Formula, Space group, Functional, Volume [Å³ per atom], expt.
calcium gallium fluoride (CaGaF5), C2/c, r²SCAN, 14.0, -
MnAsS4, C2/m, r²SCAN+rVV10, 19.2, -
titanium tantalum aluminum carbide (Ti3TaAl2C2), P3m1, OFR2, 13.8, -
AlSmO3 perovskite, -, vdW-DF-cx, 10.5, volume = 10.46 Å³/atom (diffraction)